DFT results

FeSnSe3 in P-1; r2SCAN+rVV10; largest atomic magnetic moment 3.24 μB; magnetisation μ_0M 0.00 T; magnitude of the spin polarisation P at the Fermi energy 0.00 %; min(E_non-FM) − E_FM -298 meV per magnetic atom
V2SiO4 in Pmma; r2SCAN+U; largest atomic magnetic moment 2.18 μB; magnetisation μ_0M 0.00 T; min(E_non-FM) − E_FM -295 meV per magnetic atom
Ce2Co3Ge5 in Ibam; r2SCAN (remark: the magnetic order is undecided); largest atomic magnetic moment 1.16 μB; magnetisation μ_0M 0.00 T; magnitude of the spin polarisation P at the Fermi energy 56 %
TbNiB in P4/nmm; r2SCAN (remark: 4f moments left out; the magnetic order is undecided); largest atomic magnetic moment 0.24 μB; magnetisation μ_0M 0.06 T; magnitude of the spin polarisation P at the Fermi energy 13 %; min(E_non-FM) − E_FM -1 meV per magnetic atom
ZnCr4AsS4 in P3m1; r2SCAN (remark: the magnetic order is undecided); largest atomic magnetic moment 3.54 μB; magnetisation μ_0M 0.00 T; magnitude of the spin polarisation P at the Fermi energy 0.00 %
RuO2 in Pbcn; r2SCAN; largest atomic magnetic moment 0.78 μB; magnetisation μ_0M 0.00 T; magnitude of the spin polarisation P at the Fermi energy 0.00 %; min(E_non-FM) − E_FM -65 meV per magnetic atom
VCo3Be2 in P-3m1; r2SCAN; largest atomic magnetic moment 0.68 μB; magnetisation μ_0M 0.00 T; magnitude of the spin polarisation P at the Fermi energy 0.00 %; min(E_non-FM) − E_FM -6 meV per magnetic atom
MgTi2VN4 in P2/c; r2SCAN; largest atomic magnetic moment 1.37 μB; magnetisation μ_0M 0.00 T; magnitude of the spin polarisation P at the Fermi energy 0.00 %; min(E_non-FM) − E_FM -227 meV per magnetic atom
Ho4Ga2AlSi2 in Amm2; r2SCAN (remark: 4f moments left out; the magnetic order is undecided); largest atomic magnetic moment 0.06 μB; magnetisation μ_0M 0.02 T; magnitude of the spin polarisation P at the Fermi energy 20 %
Ta3Fe6GaSn2 in Immm; r2SCAN; largest atomic magnetic moment 1.95 μB; magnetisation μ_0M 0.00 T; magnitude of the spin polarisation P at the Fermi energy 0.00 %; min(E_non-FM) − E_FM -187 meV per magnetic atom
FeAsO4 in Cmcm; r2SCAN+U; largest atomic magnetic moment 3.97 μB; magnetisation μ_0M 0.00 T; min(E_non-FM) − E_FM -27 meV per magnetic atom; vs measured: FeAsO4 (P21/c): ordered moment 4.01 μB (for Fe, 4.2 K, time-of-flight neutron powder diffraction)
Cr5Sn2S6 in P-3m1; r2SCAN; largest atomic magnetic moment 3.20 μB; magnetisation μ_0M 0.13 T; magnitude of the spin polarisation P at the Fermi energy 13 %; min(E_non-FM) − E_FM -156 meV per magnetic atom
Cu2VO5 in Pnnm; r2SCAN+U; largest atomic magnetic moment 0.67 μB
LiNb2Te4 in P3m1; r2SCAN+rVV10 (remark: the magnetic order is undecided); largest atomic magnetic moment 0.32 μB; magnetisation μ_0M 0.02 T; magnitude of the spin polarisation P at the Fermi energy 28 %; min(E_non-FM) − E_FM 1 meV per magnetic atom
GaMoF6 in R-3; r2SCAN+U (remark: the magnetic order is undecided); largest atomic magnetic moment 1.78 μB; magnetisation μ_0M 0.34 T; min(E_non-FM) − E_FM 0.0 meV per magnetic atom
BaNi2Cl6 in P-1; r2SCAN+U (remark: the magnetic order is undecided); largest atomic magnetic moment 1.68 μB; magnetisation μ_0M 0.15 T; min(E_non-FM) − E_FM 0.0 meV per magnetic atom
Co4Au5 in I4/mmm; r2SCAN (remark: the magnetic order is undecided); largest atomic magnetic moment 2.08 μB; magnetisation μ_0M 0.00 T; magnitude of the spin polarisation P at the Fermi energy 0.00 %; min(E_non-FM) − E_FM -1 meV per magnetic atom
Ta5Mn3 in P-4m2; r2SCAN (remark: the magnetic order is undecided); largest atomic magnetic moment 3.25 μB; magnetisation μ_0M 0.27 T; magnitude of the spin polarisation P at the Fermi energy 9 %; min(E_non-FM) − E_FM -18 meV per magnetic atom
Fe3CoGa in Cm; r2SCAN; largest atomic magnetic moment 2.92 μB; magnetisation μ_0M 1.86 T; magnitude of the spin polarisation P at the Fermi energy 26 %; min(E_non-FM) − E_FM 57 meV per magnetic atom
HfNb5S8 in Pm; r2SCAN; largest atomic magnetic moment 0.43 μB; magnetisation μ_0M 0.00 T; magnitude of the spin polarisation P at the Fermi energy 0.00 %; min(E_non-FM) − E_FM -12 meV per magnetic atom
ScMg6Ti2C in P-3m1; r2SCAN (remark: the magnetic order is undecided); largest atomic magnetic moment 0.29 μB; magnetisation μ_0M 0.00 T; magnitude of the spin polarisation P at the Fermi energy 0.00 %; min(E_non-FM) − E_FM -7 meV per magnetic atom
Na3GaV2O4 in C2/m; r2SCAN; largest atomic magnetic moment 1.52 μB; magnetisation μ_0M 0.00 T; magnitude of the spin polarisation P at the Fermi energy 0.00 %; min(E_non-FM) − E_FM -37 meV per magnetic atom
Li3CuB3O7 in P-1; r2SCAN; largest atomic magnetic moment 0.68 μB; magnetisation μ_0M 0.00 T; min(E_non-FM) − E_FM -26 meV per magnetic atom
NbMn2 in I4/mmm; r2SCAN+rVV10; largest atomic magnetic moment 3.48 μB; magnetisation μ_0M 0.00 T; magnitude of the spin polarisation P at the Fermi energy 0.00 %; min(E_non-FM) − E_FM -114.2 meV per magnetic atom
Sc3VO in P4/mmm; r2SCAN; largest atomic magnetic moment 2.99 μB; magnetisation μ_0M 0.00 T; magnitude of the spin polarisation P at the Fermi energy 0.00 %; min(E_non-FM) − E_FM -189 meV per magnetic atom
Ru7IrO16 in Immm; r2SCAN; largest atomic magnetic moment 0.70 μB; magnetisation μ_0M 0.03 T; magnitude of the spin polarisation P at the Fermi energy 6 %; min(E_non-FM) − E_FM -19 meV per magnetic atom